[r2SCAN+U] tetragonal Ti2KF7 (space group I4/mmm): elastic shear modulus = 34 GPa, modulus of elasticity = 84 GPa
[r2SCAN+U] orthorhombic Cu3GdSr2O7 (space group Pmmm): elastic shear modulus = 57 GPa, modulus of elasticity = 150 GPa
[r2SCAN] NaBa4Ge2ON5 (space group P-1): elastic shear modulus = 22 GPa, modulus of elasticity = 60 GPa
[r2SCAN] hexagonal Al6IrRh (space group P-6m2): elastic shear modulus = 67 GPa, modulus of elasticity = 176 GPa
[r2SCAN] tetragonal BeCu2SiSe4 (space group I-4): elastic shear modulus = 39 GPa, modulus of elasticity = 99 GPa
[r2SCAN] hexagonal close-packed technetium: elastic shear modulus = 131 GPa, modulus of elasticity = 346 GPa, negative ratio of transverse to axial strain = 0.32, density = 11.4 g/cm³, bulk modulus under hydrostatic loading = 319 GPa, A^U = 0.19; vs experimental value: shear modulus = 123 GPa (hcp, polycrystal, 298 K), Young's modulus = 318 GPa (hcp, polycrystal, 298 K), Poisson's ratio = 0.309 (hcp, polycrystal, 298 K), density = 11.46 g/cm³ (293 K, macroscopic), bulk modulus = 288 GPa (X-ray diffraction in a diamond anvil cell to 67 GPa)
[r2SCAN] hexagonal TlPtLaH2 (space group P6_3/mmc): elastic shear modulus = 35 GPa, modulus of elasticity = 93 GPa
[r2SCAN] NaSmS2 (space group R-3m): elastic shear modulus = 30.9 GPa, modulus of elasticity = 76.0 GPa, negative ratio of transverse to axial strain = 0.23, density = 4.16 g/cm³, bulk modulus under hydrostatic loading = 45.1 GPa, A^U = 0.42
[r2SCAN+rVV10] monoclinic Bi2SnY6Te3 (space group C2/m): elastic shear modulus = 37.3 GPa, modulus of elasticity = 93.3 GPa, negative ratio of transverse to axial strain = 0.25, density = 6.70 g/cm³, bulk modulus under hydrostatic loading = 62.1 GPa, A^U = 1.3
[r2SCAN] Ti3InAl2 (space group P4/mmm): elastic shear modulus = 73.0 GPa, modulus of elasticity = 181 GPa, negative ratio of transverse to axial strain = 0.24, density = 5.08 g/cm³, bulk modulus under hydrostatic loading = 116 GPa, A^U = 0.51
[r2SCAN] orthorhombic GaPdNi (space group Pnma): elastic shear modulus = 48.9 GPa, modulus of elasticity = 134 GPa, negative ratio of transverse to axial strain = 0.37, density = 9.91 g/cm³, bulk modulus under hydrostatic loading = 169 GPa, A^U = 0.73
[r2SCAN+rVV10] orthorhombic Cs4OF2 (space group Cmmm): elastic shear modulus = 9 GPa, modulus of elasticity = 23 GPa
[r2SCAN] Sc3MgIn4 (space group I4/mmm): elastic shear modulus = 43.5 GPa, modulus of elasticity = 107 GPa, negative ratio of transverse to axial strain = 0.23, density = 5.80 g/cm³, bulk modulus under hydrostatic loading = 67.4 GPa, A^U = 0.12
[r2SCAN] YRh3Al2 (space group P6/mmm): elastic shear modulus = 80.7 GPa, modulus of elasticity = 207 GPa, negative ratio of transverse to axial strain = 0.28, density = 7.48 g/cm³, bulk modulus under hydrostatic loading = 156 GPa, A^U = 0.08
[r2SCAN] Hf2Rh2In (space group P4/mbm): elastic shear modulus = 59.3 GPa, modulus of elasticity = 158 GPa, negative ratio of transverse to axial strain = 0.34, density = 12.3 g/cm³, bulk modulus under hydrostatic loading = 160 GPa, A^U = 0.08
[r2SCAN] Sc4MgIr3 (space group R-3m): elastic shear modulus = 64.2 GPa, modulus of elasticity = 166 GPa, negative ratio of transverse to axial strain = 0.30, density = 9.29 g/cm³, bulk modulus under hydrostatic loading = 137 GPa, A^U = 0.08